* titanium palladium carbide Ti₃PdC (Imma): r²SCAN spectral reflectance R(λ) at 450 nm 48 %, spectral reflectance R(λ) at 550 nm 44 %, spectral reflectance R(λ) at 633 nm 49 %, spectral reflectance R(λ) at 650 nm 48 %
* Ba-Cu compound Ba₃Cu₂ (P4/mbm): r²SCAN bare intraband plasma frequency ħω_p 2.17 eV, lowest of the three principal unscreened plasma energies 2.03 eV, lowest bulk plasmon energy 2.84 eV, width of the transparent region above the plasmon frequency 0.00 eV, plasmonic quality factor −ε1/ε2 at 633 nm 0.46, absorptance averaged over the solar spectrum in the opaque limit 41 %
* Y2AuGa (P21/m): r²SCAN mean net atomic charge of Y from Bader analysis 1.68 e, mean net atomic charge of Au from Bader analysis -1.97 e, mean net atomic charge of Ga from Bader analysis -1.40 e
* C10H8F6N8O (Cc): r2SCAN + SOC valence-band spin-splitting energy 0.00 meV, SOC-induced conduction-band spin splitting 0.00 meV
* barium cobalt potassium nitride Ba₂CoKN (P4/mmm): r²SCAN D_calc 4.827 g/cc, average distance from each atom to its closest neighbor 2.642 Å, lattice parameter a 6.067 Å, unit-cell edge length c 3.615 Å, mean bond length between the K site and its 10 nearest neighbours 3.548 Å
* As1 Co2 Sb1 (Pmmn): r²SCAN abs(CQ) for Sb 165 MHz, highest nuclear quadrupole resonance frequency of antimony 48.7 MHz, electric field gradient Vzz at As -3.76 ×10²¹ V/m², As-site field-gradient asymmetry parameter 0.86, abs(CQ) for As 28.3 MHz, highest nuclear quadrupole resonance frequency of arsenic 15.8 MHz
* barium disulfide (BaS₂) (Immm): DD-PBE0 calculated min. direct gap 2.967 eV
* TiSn3S6Se2 (C2/m): HSE calculated min. direct gap 1.076 eV
* strontium ruthenium oxide SrRu₂O₆ (P3̄1m), neutral O vacancy defect (v_O), O-rich limit: r²SCAN unrelaxed defect formation energy 3.56 eV, ΔM_net 0.0 μ_B
* Y-Ag-Sn compound Y₂AgSn (P2₁/m), 119Sn Mössbauer spectroscopy: r²SCAN Sn isomer shift relative to CaSnO₃ or SnO₂ 1.77 mm/s, QS(Sn) 0.10 mm/s, electric field gradient Vzz at Sn -1.15 ×10²¹ V/m², Sn-site field-gradient asymmetry parameter 0.42
* V-Ni-Ru compound V₄NiRu₅ (P4/mmm): r²SCAN magnetic Curie temperature 148 K, T_MFA 187 K, ΘCW 185 K
* K4Pa3NpO12 (Im-3m): r²SCAN energy above the hull (EAH) 11 meV per atom, cohesive energy Ec 6.32 eV/atom, D_calc 6.51 g/cc, spin-orbit-corrected formation energy per atom -3.291 eV/atom
* barium strontium magnesium fluoride Ba₃SrMg₄F₁₆ (Cm): r²SCAN average Bader volume per Ba atom 23.1 Å^3, average Bader volume per Sr atom 17.3 Å^3, average Bader volume per Mg atom 4.5 Å^3, average Bader volume per F atom 14.8 Å^3
* Pd-Ag-Au compound PdAgAu (C2/m): r²SCAN average Bader volume per Pd atom 15.9 Å^3, average Bader volume per Ag atom 15.6 Å^3, average Bader volume per Au atom 18.0 Å^3
* cesium copper plutonium telluride CsCuPuTe₃ (Cmcm): r2SCAN+rVV10 energy separation to the next valence band of the same spin 0.00 eV
* tellurium(VI) oxide (TeO₃) (Pnma): r²SCAN atomic volume 12 Å³/atom [lab value: TeO3 (R-3c): volume 11.35 Å³/atom (diffraction)]
* TiRhIrSn (I-4m2): r²SCAN first-neighbor distance r(Rh–Sn) 2.76 Å, first-neighbor distance r(Ti–Ir) 2.76 Å, first-neighbor distance r(Ti–Rh) 2.76 Å
* Ga2NP (Cm), (010) surface, 8.8 Å film: LDA (remark: doubtful: it includes the strain energy of another functional's geometry) surface energy per unit area 0.8 J m⁻²
* bismuth sulphide (Bi₂S₃) (R3̄c): r2SCAN+rVV10 (remark: without LO-TO splitting) highest-frequency Γ mode without LO–TO splitting 294 cm-1
* trigermanium tetranitride (Ge₃N₄) (P31c), N-site O (O_N), 6c site at fractional coordinates (0.0, 0.68, 0.04), chemical potentials from the compound's predicted decomposition products: r2SCAN with HSE06 band edges formation energy for EF in the middle of the band gap 0.61 eV
* Lu-Tl compound LuTl₃ (Pm3̄m): r²SCAN CIELAB lightness 89, a* value 1, CIE 1976 b* coordinate 7, C* 7
* C₄H₆O₇Sr (P2₁): r2SCAN+rVV10 electric field gradient Vzz at Sr 3.61 ×10²¹ V/m², Sr-site field-gradient asymmetry parameter 0.86, abs(CQ) for Sr 26.6 MHz, highest nuclear quadrupole resonance frequency of strontium 4.16 MHz
* cubic antiperovskite Ca₃AsN: r2SCAN + SOC r2SCAN-calculated gap including spin-orbit effects 1.04 eV
* tetragonal iron hemiboride, at a pressure of 16 GPa: LDA calculated Eg 0.0 eV [lab value: Fe2B (I4/mcm) at ambient pressure: band gap 0 eV (a metal, no gap)]